We ran r2SCAN+rVV10 shifted to the HSE06 gap on RbBaPaSe4 [I4mm] and found that its n_∞ is 2.41, its optical dielectric constant is 5.80, its optical constant n at 589 nm is 2.80, its birefringence in the long-wavelength limit is 0.025, its birefringence at 589 nm is 0.095 and its direct absorption edge (α = 1 μm⁻¹) is 2.23 eV.

Experiment gives Zr (P63/mmc) a shear modulus of 35.8 GPa (polycrystal), a Young's modulus of 95 GPa (293 K), a Poisson's ratio of 0.33 (298 K, crystal bar), a density of 6.5 g/cm³ (343 K) and a bulk modulus of 94.7 GPa (300 K, isothermal). We ran r2SCAN on Zr [R-3m] and found that its G is 35.2 GPa, its elastic modulus (E) is 93.7 GPa, its Poisson coefficient is 0.33, its ρ is 6.43 g/cc, its bulk modulus B is 92.6 GPa and its universal anisotropy index (5G_V/G_R + K_V/K_R − 6) is 0.24.

When MnFe₄Ru [F4̄3m, no. 216] is calculated with r2SCAN, the principal component of the electric field gradient at the manganese site is 0.00 ×10²¹ V/m², the principal component of the electric field gradient at the iron site is -6.90 ×10²¹ V/m², the asymmetry parameter η of the Fe EFG tensor is 0.00 and the principal component of the electric field gradient at the ruthenium site is 0.00 ×10²¹ V/m².

We ran r2SCAN on Cu₂SiS₃ [Cmc2₁, no. 36] (+2.25% biaxial strain in the (010) plane, other dimensions held) and found that its minimum optical phonon frequency ω_min at the Γ point (imaginary modes negative) is 68.56 cm-1, its average electronic part of the relative permittivity is 7.843 and its direction-averaged n(0) is 2.800.

When InTe (Fm-3m) is measured, the volume is 29.22 Å³/atom (diffraction). We ran r2SCAN on InTe-II and found that its cell volume per atom is 30.2 Å^3/atom.

When Ti₅Rh₂In₄ [Pbam, no. 55] is calculated with r2SCAN, the plasma frequency ω_p is 2.43 eV, the root mean square (RMS) electron velocity on the Fermi surface is 2.92 ×10⁵ m/s, the ρλ is 27.1 ×10⁻¹⁶ Ω m², the smallest intraband plasma frequency is 1.52 eV, the largest intraband plasma frequency is 3.53 eV and the resistivity–mean free path product along the best axis is 15.0 ×10⁻¹⁶ Ω m².

When NiRu₅Al₆ [Immm, no. 71] is calculated with r2SCAN, the plasma frequency ω_p is 4.91 eV, the root mean square (RMS) electron velocity on the Fermi surface is 4.13 ×10⁵ m/s, the ρλ is 10.1 ×10⁻¹⁶ Ω m², the smallest intraband plasma frequency is 4.32 eV, the largest intraband plasma frequency is 5.31 eV and the resistivity–mean free path product along the best axis is 9.32 ×10⁻¹⁶ Ω m².

We ran r2SCAN+U on a random solid solution of Mg₀.₇₅Ni₀.₂₅Ta₂O₆ [P4₂/mnm, no. 136] and found that its mixing enthalpy is 0.0 meV/atom, its regular-solution interaction parameter is -0.001 eV per shared site, its ρ is 7.96 g/cc and its volume in excess of the Vegard's law prediction is 0.0 %.

When hole carriers in Tm₂CdGe₂ [P4/mbm, no. 127] is calculated with r2SCAN + SOC (remark: The undoped crystal's own electrons and holes change the coefficient by 10 μV/K or more up to 10²¹ per cm³ at 300 K, up to 10²¹ at 600 K and up to 10²¹ at 900 K, and the second set's often at heavier doping and lower temperature too. Those values, of which some even have their sign reversed, hang on the overlap, and on giving electrons and holes the same relaxation time. r2SCAN can close a real gap. In the DFT code and without spin-orbit coupling, HSE06 gives these bands no gap), the absolute Seebeck coefficient S(T = 300 K) at doping level N = 1e+18 cm⁻³ is 0 uV/K, the absolute Seebeck coefficient S(T = 300 K) at doping level N = 1e+19 cm⁻³ is 0 uV/K, the absolute Seebeck coefficient S(T = 300 K) at doping level N = 1e+20 cm⁻³ is -1 uV/K and the absolute Seebeck coefficient S(T = 300 K) at doping level N = 1e+21 cm⁻³ is 1 uV/K.

When Y₃Sc [Imm2, no. 44] is calculated with r2SCAN, the ρλ along the worst axis is 28.6 ×10⁻¹⁶ Ω m² and the spin polarization of the current is 13 %.

When TiNb₂Mo₃ [P4/mmm, no. 123] is calculated with OFR2, the density of electronic states g(E) within roughly 0.2 eV on either side of the Fermi level is 1.135 states/eV per atom.

When AgAlTeSe [Cc, no. 9] is calculated with r2SCAN + SOC, the undoped Seebeck coefficient α at 900 K (scattering rate ∝ DOS) is -904 uV/K.

We ran r2SCAN on TiMo₆Se₂S₆ [R3̄, no. 148] and found that its cell volume per atom is 18.2 Å^3/atom.

When NaPu₂Te₃ [Immm, no. 71] is calculated with r2SCAN+rVV10, the DOS(E_F) (with SOC) is 1.18 per eV per atom.

When YNiTiS5 [P3] is calculated with r2SCAN+rVV10 (remark: the magnetic order is undecided), the magnetization M is 0.01 μB per atom.

When Na₃Sc₃CrO₈ [R3̄m, no. 166] is calculated with r2SCAN+U shifted to the HSE06 gap, the n_∞ is 1.90, the optical dielectric constant is 3.62, the optical constant n at 589 nm is 1.96, the birefringence in the long-wavelength limit is 0.161, the birefringence at 589 nm is 0.177 and the direct absorption edge (α = 1 μm⁻¹) is 2.76 eV.